Calculated properties

cubic Ba2MnMoO6 [Fm-3m] was studied in PBEsol, where its a-axis lattice constant equals 8.004 angstrom, its density equals 6.755 g/cc and its average nearest-neighbor distance equals 2.137 angstrom. When it is measured, a = 8.163 Å (1.5 K, high-resolution neutron powder diffraction). Within r2SCAN, Ca4TeSI2 [P2/m] is found to have an a-axis lattice constant of 7.581 angstrom, a b-axis length of 4.328 angstrom, a c-axis lattice parameter of 7.755 angstrom, a density of 3.953 g/cc, an average nearest-neighbor distance of 2.961 angstrom and a lattice parameter β (conventional cell) of 108.7 deg. Within r2SCAN, rhombohedral Mg2GaBiO6 [R3] is found to have an a-axis lattice constant of 5.212 angstrom, a c-axis lattice parameter of 13.94 angstrom, a density of 6.428 g/cc, an average nearest-neighbor distance of 2.001 angstrom, a shortest Mg–X distance (X in the first shell) of 2.030 angstrom and a largest Mg–ligand distance in the first coordination shell of 2.157 angstrom. Within r2SCAN, rhombohedral Sc4AuAg2In [R-3m] is found to have an a-axis lattice constant of 4.871 angstrom, a c-axis lattice parameter of 23.79 angstrom, a density of 7.207 g/cc and an average nearest-neighbor distance of 2.902 angstrom.